The ionization energy of the chlorine (Cl) atom is 1251 kJ/mol.

The ionization energy of argon (Ar) is 1521 kJ/mol.

The element potassium (K) has an ionization energy of 419 kJ/mol.

Tables give the ionization energy of calcium (Ca) as 590 kJ/mol.